Simulation summary

r2SCAN meta-GGA run on Cr₄GeC₂S in P-6m2, no. 187 finished: net magnetization = 0.0 Bohr magnetons per atom
r²SCAN+SOC run on AgFeF₅ (silver iron fluoride) in C2/c, no. 15 finished: local orbital moment on Ag with [1 0 −0.58] as the spin quantisation axis = 0.057 μ_B, local orbital moment on Fe with [1 0 −0.58] as the spin quantisation axis = 0.007 μ_B, m_orb(Ag) for M ∥ b = 0.043 μ_B, m_orb(Fe) for M ∥ b = 0.007 μ_B
r2SCAN meta-GGA run on Ca₂PdSn₂ intermetallic in P4/mbm, no. 127 finished: unscreened free-carrier plasma energy ħω_p = 2.93 eV, minimum unscreened ħω_p over polarizations = 2.17 eV, energy of the lowest-lying plasmon = 11.86 eV, plasmonic figure of merit −ε′/ε″ at 633 nm = 0.07, solar absorptance αs (opaque) = 48 %, T_vis of a 10 nm film = 31 %
HSE06+SOC run on RhBi₂ intermetallic in P-1, no. 2, n-type conduction finished: 300 K Seebeck coefficient when doped to 1e+18 carriers per cubic centimeter = 6 uV/K, 300 K Seebeck coefficient when doped to 1e+19 carriers per cubic centimeter = 5 uV/K, 300 K Seebeck coefficient when doped to 1e+20 carriers per cubic centimeter = 1 uV/K, 300 K Seebeck coefficient when doped to 1e+21 carriers per cubic centimeter = -23 uV/K
r²SCAN+rVV10 run on NaTlSrI₄ (sodium thallium strontium iodide) in Imma, no. 74 finished: sodium electric field gradient (Vzz) = 0.52 ×10²¹ V/m², ηQ(Na) = 0.89, Na NQCC (absolute value) = 1.31 MHz, highest nuclear quadrupole resonance frequency of sodium = 0.734 MHz, thallium electric field gradient (Vzz) = 11.4 ×10²¹ V/m², ηQ(Tl) = 0.40
r2SCAN meta-GGA run on Fe₂Ni₂Ir intermetallic in Pmmn, no. 59 (remark: the magnetic order is undecided) finished: net magnetization = 1.3 Bohr magnetons per atom
PBEsol+SOC run on ZrI₃ (zirconium iodide) in P6₃/mcm, no. 193 finished: electron-phonon coupling parameter λep = 0.45, partial λ of the lowest three phonon branches relative to λ_tot = 16 %, SC transition temperature (Tc) = 0.26 K, Tc (anisotropic) = 1.2 K, McMillan superconducting critical temperature = 0.30 K, superconducting transition temperature from the Allen–Dynes formula = 0.30 K
GGA-PBEsol run on MgZnAl₄O₈ (magnesium zinc aluminum oxide) in R3m, no. 160 finished: enthalpy of formation = -2.8 eV/atom
r2SCAN meta-GGA run on Hf₂Al₃ intermetallic in Fdd2, no. 43 finished: hafnium electric field gradient (Vzz) = -7.73 ×10²¹ V/m², ηQ(Hf) = 0.48, Hf NQCC (absolute value) = 630 MHz, highest nuclear quadrupole resonance frequency of hafnium = 132 MHz
r2SCAN meta-GGA run on Mo2N in Pbcn finished: average Bader charge of Mo = 0.77 e, average Bader charge of N = -1.54 e
r2SCAN meta-GGA run on La3ZnAlS7 in P63 finished: energy above hull (E_hull) = 7 meV atom⁻¹, cohesion energy = 5.15 eV/atom, crystallographic density Dx = 4.35 g/cm3
r2SCAN meta-GGA run on KCuH₂ (potassium copper hydride) in I-42d, no. 122, neutral missing hydrogen atom, 32-atom supercell, elemental reference states finished: energy of formation = 1.5 eV
r2SCAN meta-GGA run on Mg₂GeO₄ in Imma, no. 74 finished: cell volume per atom = 10 Å3/atom [experimental value: Mg2GeO4 (Fd-3m): volume = 10.01 Å³/atom (diffraction)]
GLLB-SC run on Mg₂SeS in P-4m2, no. 115 finished: electron effective mass = 0.29 m0
GGA-PBEsol run on Ca2LaCu in P4mm finished: near-Fermi-level density of states (DOS, window half-width ≈ 0.4 eV) = 1.143 states/eV per atom
r2SCAN meta-GGA run on La₈RuRh₂Ir intermetallic in P2/m, no. 10 finished: D(EF) = 0.77 per eV per atom
GGA-PBEsol run on Ca₂PdSe (calcium palladium selenide) in R-3m, no. 166 (remark: doubtful) finished: harmonic mean of the directional hole effective masses = 0.112 m0
r2SCAN meta-GGA run on (001) CuAl2-type Mo₂B surface, top layer half a plane of B, then 2 Mo finished: half the trace of the surface stress tensor (tensile positive) = 2.2 N/m
r2SCAN meta-GGA run on Cr₂Ni₃Rh₄ intermetallic in C2/m, no. 12 finished: single-crystal elastic constant C44 = 156 GPa, single-crystal elastic constant C55 = 97.9 GPa, single-crystal elastic constant C66 = 144 GPa, single-crystal elastic constant C15 = 40.1 GPa, single-crystal elastic constant C25 = 3.2 GPa, single-crystal elastic constant C35 = -31.3 GPa
r2SCAN meta-GGA run on Ag₂ScF₆ (silver scandium fluoride) in Pnnm, no. 58 finished: enthalpy of formation = -2.5 eV/atom
GGA-PBEsol run on ScGaAl2N4 in P-42m, +1.5% biaxial strain in the (001) plane (remark: without LO-TO splitting) finished: maximum zone-center phonon frequency (no LO-TO splitting) = 691 1/cm
r²SCAN+rVV10 run on RbK₂PaS₄ (rubidium potassium protactinium sulfide) in P2/m, no. 10 finished: conduction-band density-of-states effective mass = 15 m0, effective density of states in the conduction band at room temperature = 1.5e+21 cm⁻³, ΔE to next CB = 0.01 eV, mh* = 1.3 m0, mh* (DOS) = 1.3 m0, valence-band effective DOS at room temperature = 3.5e+19 cm⁻³
r2SCAN meta-GGA run on TiPd2Pt3 in Cmmm finished: G = 87.0 GPa, elastic modulus = 232 GPa, transverse contraction ratio = 0.33, crystallographic density Dx = 15.6 g/cm3, bulk modulus under hydrostatic loading = 230 GPa, universal anisotropy index A^U = 0.62
r2SCAN meta-GGA run on BaZn₂GaSn intermetallic in I4mm, no. 107 finished: volume-normalised absorption cross-section of a small spherical particle in water over 400–700 nm = 13 μm²/μm³, volume-normalised absorption cross-section of a small spherical particle in water over 700–1350 nm = 7.1 μm²/μm³
r²SCAN+rVV10 run on CuHgUI₆ (copper mercury uranium iodide) in C2, no. 5 finished: net magnetization = 0.0 Bohr magnetons per atom
r2SCAN meta-GGA run on RaLaZnAmO5 in Fmmm finished: distance between the nearest zinc and oxygen atoms = 1.95 Å, distance between the nearest americium and oxygen atoms = 2.30 Å, distance between the nearest lanthanum and oxygen atoms = 2.36 Å, distance between the nearest radium and oxygen atoms = 2.92 Å
r2SCAN meta-GGA run on Sr3GdRhO6 in R-3c finished: O NQCC (absolute value) = 5.06 MHz, highest nuclear quadrupole resonance frequency of oxygen = 1.51 MHz
r2SCAN meta-GGA run on Sc₆AuAs₂Se₃ in C2/m, no. 12 finished: plasma frequency ωp = 2.37 eV, root mean square (RMS) electron velocity on the Fermi surface = 3.08 ×10⁵ m/s, product of electrical resistivity ρ and carrier mean free path λ = 29.7 ×10⁻¹⁶ Ω m², ħω_p,min = 1.70 eV, largest intraband plasma frequency = 2.72 eV, figure of merit ρλ along the optimal transport axis = 22.9 ×10⁻¹⁶ Ω m²
r2SCAN meta-GGA run on Tl₂BaCeF₈ (thallium barium cerium fluoride) in Pmmm, no. 47 finished: enthalpy of formation = -3.4 eV/atom
r²SCAN+D3(BJ) run on Hg₂AsI₂ in P-1, no. 2, pressure: 4 GPa finished: maximum first-shell bond length around iodine = 2.754 Å, volume change = -14.00 %
HSE06 hybrid DFT run on FrKAgAuTe2 in P3m1, 1 + 1 superlattice finished: computed Eg = 0.3 eV
r2SCAN meta-GGA run on AgInS2 in R3m finished: net magnetization = 0.0 Bohr magnetons per atom